Simulation summary

Within r2SCAN, monoclinic U$_{2}$Re$_{2}$C$_{3}$ (C2/m, #12) is found to have an electrons per atom (filled shells, U 6d) of 2.7, an electrons per atom (filled shells, U 5f) of 2.8, a band centre from the Fermi level (filled shells, U 5f) of -1.01 eV, an electrons per atom (filled shells, Re 5d) of 5.4, a band centre from the Fermi level (filled shells, Re 5d) of -3.80 eV and an electrons per atom (filled shells, C 2p) of 3.0.

Within r2SCAN, monoclinic Bi$_{2}$Cu(SeO$_{3}$)$_{4}$ (P2$_{1}$/c, #14) is found to have an elastic constant (C46) of -11.8 GPa.

triclinic GaCrF$_{3}$ (P$\bar{1}$, #2) was studied in r2SCAN+U+rVV10, where its mean spins with what they induce (Cr) equals 4 μB.

MgFe2O4 (Imma) was studied in PBE, where its isotropic shear modulus equals 70.5 GPa, its isotropic Young's modulus equals 184 GPa and its isotropic Poisson's ratio equals 0.304. Experimentally, MgFe2O4 (alloy, Fd-3m) has a shear modulus of 80.1 GPa (ultrasonics at 300 MPa).

tetragonal Cr$_{2}$TiO$_{4}$ (I4$_{1}$/amd, #141) (at 600 K) was studied in r2SCAN+U, where its frequency below which heat is carried in 100 nm grains (50%) equals 102 cm-1 and its frequency below which heat is carried in 100 nm grains (90%) equals 341 cm-1.

famatinite-type Cu$_{3}$AsSe$_{4}$ (+3% shear strain between [110] and [001]) was studied in PET-MAD-S 1.6 (machine-learned potential), where its lowest optical phonon at the zone centre (negative if imaginary) equals 62.15 cm⁻¹.

tetragonal Mg$_{4}$IrAu$_{3}$ (P4/mmm, #123) was studied in r2SCAN, where its colour CIELAB (L*) equals 90, its colour CIELAB (a*) equals 0.00, its colour CIELAB (b*) equals 2 and its colour CIELAB (C*) equals 2.

Within r2SCAN + SOC, monoclinic Ba$_{2}$CdCl$_{6}$ (P2$_{1}$/c, #14) is found to have a valence spin splitting of 0.00 meV, a valence spin splitting coefficient α of 0.00 eV Å, a conduction spin splitting of 0.00 meV and a conduction spin splitting coefficient α of 0.00 eV Å.